Computed values

[r2SCAN+rVV10] PdRb2I2Br4 (I4/mmm): formation energy relative to the convex hull = 7 meV/atom, atomization energy per atom = 2.72 eV per atom, density = 4.70 g/cm^3, formation energy per atom including spin-orbit coupling = -1.056 eV per atom
[r2SCAN meta-GGA] Ir3B2(001) surface (Imma), outermost layer 2 Ir, subsurface B: outward relaxation of surface Ir atoms relative to the slab center = -0.05 Å
[HSE06 hybrid DFT] Zn2SrF6(11-20) surface (P-31m), 5.3 Å thick film: average nearest-neighbor distance = 1.994 Å, height difference between the highest and lowest nuclei in the film = 4.249 Å, shortest nearest-neighbor distance = 1.868 Å
[HSE06 + SOC] ScLiO2 (I41/amd), n-type conduction: thermopower S with 1e+18 carriers/cm³ at 900 K = -642 μV/K, thermopower S with 1e+19 carriers/cm³ at 900 K = -445 μV/K, thermopower S with 1e+20 carriers/cm³ at 900 K = -259 μV/K, thermopower S with 1e+21 carriers/cm³ at 900 K = -138 μV/K
[r2SCAN meta-GGA] RhScSr3O6 (R-3c): mean force-constant self-term for Sr = 125 N/m, mean force-constant self-term for Sc = 264 N/m, mean force-constant self-term for Rh = 527 N/m, mean force-constant self-term for O = 167 N/m
[r2SCAN meta-GGA] NiCu2SiO5 (C2/m): volume per atom = 11 A^3/atom
[r2SCAN+SOC] tetragonal InTe, -0.8% (100) biaxial strain: volume per atom = 33 A^3/atom; vs experiment: unstrained InTe (Fm-3m): volume = 29.22 Å³/atom (diffraction)
[r2SCAN+U] MoInO4 (Cmmm): centroid of the In-projected phonon DOS = 176 1/cm, centroid of the Mo-projected phonon DOS = 242 1/cm, centroid of the O-projected phonon DOS = 443 1/cm
[r2SCAN meta-GGA] AlH3 (R-3c): E_form = -0.1 eV per atom; vs experiment: formation enthalpy = -2.75 kcal/mol (hexagonal, 298 K)
[revPBE] SmAlO3 (Pnma): bulk modulus K = 171 GPa; vs experiment: bulk modulus = 198 GPa (orthorhombic perovskite, Brillouin scattering)
[r2SCAN meta-GGA] Cu2Pd3Mo (P4/mmm): CIE L* = 83, CIELAB a* (+ red, − green) = -1, CIE 1976 b* coordinate = 0.00, CIE 1976 a,b chroma = 1
[r2SCAN meta-GGA] TiSr3O5 (I4/mcm), gap: own, wavelength: 589, thickness: 500: calculated blueshift of the optical absorption onset from the electronic band gap = 0.34 eV, calculated Kane energy at the minimum direct band gap = 0.00 eV, index of refraction n for 589 nm light = 2.027, birefringence value (Δn) at λ = 589 nm = 0.052
[r2SCAN+U] PuPdBa2O6 (R-3): electric field gradient (EFG) Vzz at barium nuclei = 1.08 ×10²¹ V/m², ηQ(Ba) = 0.01, magnitude of e²qQ/h at the Ba site = 6.19 MHz, highest nuclear quadrupole resonance frequency of barium = 3.09 MHz, electric field gradient (EFG) Vzz at oxygen nuclei = 10.5 ×10²¹ V/m², ηQ(O) = 0.08
[HSE06 hybrid DFT] Pd4Zr2HfGe2Si2 (Immm): calculated band gap Eg = 0.0 eV
[r2SCAN meta-GGA] TaRuSr2O6 (Fm-3m): imaginary part of the interband dielectric function at 3 eV = 4.0, imaginary part of the interband dielectric function at 5 eV = 0.34
[r2SCAN meta-GGA] ZrTa2Pd9 (I4/mmm): Re(ε) at 633 nm = 17, ε2 at 633 nm = 23